DFT results

Crystal & Space group & System & measured & Theory & Remark & Result \\
\hline
Ru₃Ir₇ & C2/m & - & - & r²SCAN & - & DOS at the Fermi level 0.83 per eV per atom \\
Hg₂Zn₃S₄Se & Cm & - & - & HSE06 & - & average volume per atom 22.8 Å³ per atom \\
interface of β-AlGa₀.₅In₀.₅O₃ with β-Ga₁.₂₅Al₀.₇₅O₃ on β-Ga₂O₃(001) & - & - & - & a dielectric-dependent hybrid + SOC & this method failed a lab check: barrier for holes & barrier height for holes going from β-AlGa0.5In0.5O3 to β-Ga1.25Al0.75O3 0.116 eV \\
PbYCuSe3 & Cmcm & - & - & r²SCAN & - & size of the Cu NMR quadrupolar coupling C_Q 6.23 MHz; Cu NQR frequency ν_NQR (highest line) 3.25 MHz \\
NaSrIrH₆ & F4̄3m & - & - & GGA-PBEsol & - & static ε_r 8.4 \\
USnCl₆ & P3̄1c & - & - & HSE06 & - & calculated bandgap 2.61 eV \\
LaAl₂B₂₈ & P1 & - & - & r²SCAN & - & hydrostatic pressure coefficient of the energy gap -12.8 meV/GPa; calculated slope of E_g versus the natural logarithm of volume 2.49 eV; bulk modulus under hydrostatic loading 194 GPa \\
Y₄GaPTe₂ & P2/m & - & - & r2SCAN+rVV10 & - & reflectivity for light of wavelength 450 nm 32 %; reflectivity for light of wavelength 550 nm 31 %; reflectivity for light of wavelength 633 nm 31 %; reflectivity for light of wavelength 650 nm 32 % \\
C₁₆H₂₂N₄NiO₁₀S₂ & P1̄ & - & - & r2SCAN+rVV10 & - & magnetic moment on the nickel atom 1.68 μB \\
KAgCoCl5 & C2/c & - & - & r2SCAN+U+rVV10 & - & K 3p orbital occupancy per atom 6.0; mean energy of the filled potassium 3p states measured from the valence band edge -11.85 eV; Ag 4d orbital occupancy per atom 9.5; mean energy of the filled silver 4d states measured from the valence band edge -3.24 eV; Co 3d orbital occupancy per atom 7.2; mean energy of the filled cobalt 3d states measured from the valence band edge -3.11 eV \\
BaHoCuTe₃ & Cmcm & - & - & r2SCAN+rVV10 & - & hole mass along the a-axis 0.26 m_0; effective mass of holes in the c direction 0.68 m_0; m_h* (∥ b) 0.82 m_0 \\
UPt & Cmcm & (0 0 1) surface, 7.9 Å slab & - & LDA & - & net magnetic moment μ 0.66 Bohr magnetons per atom \\
TaNiB & Pnma & - & - & r²SCAN & - & ΔH_f -0.67 eV per atom \\
β-molybdenum monoboride & Cmcm & under biaxial strain of -0.8% in the (001) plane & unstrained MoB (I41/amd): volume = 10.23 Å³/atom (diffraction) & MACE-MPA-0 (machine-learned potential) & - & average volume per atom 10.3 Å³ per atom \\
4H-silicon carbide & P6₃mc & (As_Si–Cl_C) defect complex & - & HSE06 & As_Si–Cl_C(+4) may not be converged; shallow levels aren't counted & maximum stable charge 4 e \\
MoTaSe4 & P-6m2 & on the lattice of MoVSe4 & - & r2SCAN+D3(BJ) & - & density of states within about 0.2 eV of the Fermi energy 0.410 states/eV per atom \\